With DFT-r2SCAN, we obtain for the (100) facet of MgSr8Ba2 (C2/m) (film thickness 8.3 Å) a surface energy of 0.37 J/m2. Calculations on Al4GaAs2P3 (I-4m2) with DFT-r2SCAN yield a hole mass (harmonic mean over directions) of 0.329 m_e, a shear modulus (Hill average) of 50.34 GPa, a Young's modulus (Hill average) of 126.1 GPa, an elastic constant C11 of 162.2 GPa and an elastic constant C12 of 31.43 GPa. With DFT-r2SCAN, we obtain for V2ScAgO7 (C2) an energy above hull of 0.0 meV/atom, a cohesive energy of 5.85 eV/atom and a density of 4.05 g/cm³. With r2SCAN+rVV10, we obtain for GaPdBa2 (R3m) a unscreened plasma energy of free electrons of 2.74 eV, a least unscreened plasma energy over polarisations of 1.96 eV, a lowest plasmon of 5.55 eV, a plasmonic quality −ε1/ε2 at 633 nm of 0.87, a sunlight absorbed by an opaque piece of 43 % and a daylight through a 10 nm film of 54 %. Calculations on Zn5AgRh4 (P4/mmm) with DFT-r2SCAN yield a reflectance (450 nm) of 53 %, a reflectance (550 nm) of 55 %, a reflectance (633 nm) of 55 % and a reflectance (650 nm) of 55 %. With DFT-r2SCAN, we obtain for LaRu2Ge2N (Fmmm) a volume of 17.4 Å³/atom. With r2SCAN+rVV10, we obtain for HoAu3Al7 (R-3c) a resistivity times mean free path of 28.3 10⁻¹⁶ Ω m², a resistivity times mean free path, along the best axis of 22.1 10⁻¹⁶ Ω m², a resistivity times mean free path, along the worst axis of 64.8 10⁻¹⁶ Ω m² and a spin polarisation of the current, negative for the minority spin of 0.00 %. With DFT-r2SCAN, we obtain for PdNbSi (Pnma) (under biaxial strain of +1.2% in the (010) plane) a longest distance from Pd to its first shell of neighbours of 2.515 Å and a strain normal to the (010) plane of -1.480 %. With r2SCAN+rVV10, we obtain for Cu2ZnMnTe4 (I-42m) (at 300 K) a median free path (heat carriers) of 64 nm, a median speed (heat carriers) of 1.5 km/s and a median lifetime (heat carriers) of 42 ps. Calculations on Al3SmPb2O8 (Pn-3m) with DFT-r2SCAN yield a volume of 15.3 Å³/atom. In the lab, it shows a volume of 15.22 Å³/atom (diffraction). With DFT-r2SCAN, we obtain for Mn4WTa (P-3m1) a states at the Fermi level per eV per atom of its element (Ta 5d) of 0.82, a states at the Fermi level per eV per atom of its element (W 5d) of 0.92 and a states at the Fermi level per eV per atom of its element (Mn 3d) of 0.60. Calculations on La2GeSi3 (Pmm2) with DFT-r2SCAN yield a unscreened plasma energy of free electrons of 5.25 eV, a least unscreened plasma energy over polarisations of 3.76 eV, a lowest plasmon of 13.81 eV, a plasmonic quality −ε1/ε2 at 633 nm of 0.59, a sunlight absorbed by an opaque piece of 36 % and a daylight through a 10 nm film of 30 %.